{"compound": "β-PtO2", "system": "under uniaxial strain of -4.5% in the [001] direction", "experiment": "unstrained PtO2 (α, P-3m1): highest zone-centre phonon 560 cm⁻¹ (Eg, highest of Raman-active modes only, Raman scattering)", "method": "HSE06", "remark": "without LO-TO splitting", "top zone-centre optical mode [cm^-1]": 777}
{"compound": "V4C2InSn", "space_group": "P-6m2", "method": "HSE06", "remark": "without LO-TO splitting", "top zone-centre optical mode [cm^-1]": 673}
{"compound": "calcite-type MgCO3", "experiment": "highest zone-centre phonon 1446 cm⁻¹ (single crystal, Raman)", "method": "r2SCAN", "remark": "without LO-TO splitting", "top zone-centre optical mode [cm^-1]": 1459}
{"compound": "LaScO3", "space_group": "P2/c", "method": "SevenNet-0 (machine-learned potential)", "remark": "without LO-TO splitting", "top zone-centre optical mode [cm^-1]": 585}
{"compound": "Mg2Y2Cu2As3P", "space_group": "Cm, #8", "method": "r2SCAN", "remark": "without LO-TO splitting", "top zone-centre optical mode [cm^-1]": 338}
{"compound": "RuWPtAl", "space_group": "F-43m, #216", "method": "SOGGA", "remark": "without LO-TO splitting", "top zone-centre optical mode [cm^-1]": 306}
{"compound": "Y2CBr2", "space_group": "R-3m", "system": "+2.4% shear strain between [11-20] and [0001]", "method": "LDA", "remark": "without LO-TO splitting", "top zone-centre optical mode [cm^-1]": 515}
{"compound": "NiV(PO4)2", "space_group": "P21/m, #11", "method": "PBEsol+U", "remark": "without LO-TO splitting", "top zone-centre optical mode [cm^-1]": 1230}
{"compound": "Nb3Mo", "space_group": "Immm, #71", "method": "LDA", "remark": "without LO-TO splitting", "top zone-centre optical mode [cm^-1]": 250}
{"compound": "Ti2WCu6", "space_group": "P6/mmm, #191", "method": "PET-MAD-S 1.6 (machine-learned potential)", "remark": "without LO-TO splitting", "top zone-centre optical mode [cm^-1]": 268}
{"compound": "Ba3CrNb2O9", "space_group": "P-3m1, #164", "method": "r2SCAN+U", "remark": "without LO-TO splitting", "top zone-centre optical mode [cm^-1]": 717}
{"compound": "MgNi2F6", "space_group": "P-31m", "method": "r2SCAN+U", "remark": "without LO-TO splitting", "top zone-centre optical mode [cm^-1]": 492}
{"compound": "Ca2MgPt2", "space_group": "Immm", "method": "r2SCAN", "remark": "without LO-TO splitting", "top zone-centre optical mode [cm^-1]": 306}
{"compound": "RbHSeO4", "space_group": "P1, #1", "method": "r2SCAN", "remark": "without LO-TO splitting", "top zone-centre optical mode [cm^-1]": 2738}
{"compound": "MnGe4Te5", "space_group": "I4, #79", "method": "r2SCAN", "remark": "not the ground state; without LO-TO splitting", "top zone-centre optical mode [cm^-1]": 144}
{"compound": "CO2", "space_group": "Pbcn, #60", "experiment": "CO2 (alpha-CO2 (cubic), Pa-3): highest zone-centre phonon 2344 cm⁻¹ (film, 65 K, infrared transmission spectroscopy)", "method": "SevenNet-0+D3(BJ) (machine-learned potential)", "remark": "without LO-TO splitting", "top zone-centre optical mode [cm^-1]": 2371}
{"compound": "CuScOSe", "space_group": "P4/nmm, #129", "method": "r2SCAN", "remark": "without LO-TO splitting", "top zone-centre optical mode [cm^-1]": 568}
{"compound": "CuAu-ordered Ga0.5Al0.5As", "space_group": "P-4m2, #115", "method": "r2SCAN", "remark": "without LO-TO splitting", "top zone-centre optical mode [cm^-1]": 375}
{"compound": "hcp Ru", "space_group": "P63/mmc, #194", "system": "biaxially strained by -0.8% in the (0001) plane", "method": "r2SCAN", "remark": "without LO-TO splitting", "top zone-centre optical mode [cm^-1]": 257}
{"compound": "Cd4Zn3S6Se", "space_group": "R3m, #160", "system": "2 GPa", "method": "MACE-MPA-0 (machine-learned potential)", "remark": "without LO-TO splitting", "top zone-centre optical mode [cm^-1]": 324}
{"compound": "Nb4Ag", "space_group": "I4/m", "method": "SevenNet-l3i5 (machine-learned potential)", "remark": "without LO-TO splitting", "top zone-centre optical mode [cm^-1]": 195}
{"compound": "ordered MgS0.5Te0.5", "space_group": "R3m, #160", "method": "r2SCAN", "remark": "without LO-TO splitting", "top zone-centre optical mode [cm^-1]": 374}
{"compound": "MgZnV4O10", "space_group": "Amm2", "method": "r2SCAN+U", "remark": "without LO-TO splitting", "top zone-centre optical mode [cm^-1]": 1016}
{"compound": "FeIr8", "space_group": "I4/mmm, #139", "method": "PET-OMat-S (machine-learned potential)", "remark": "without LO-TO splitting", "top zone-centre optical mode [cm^-1]": 202}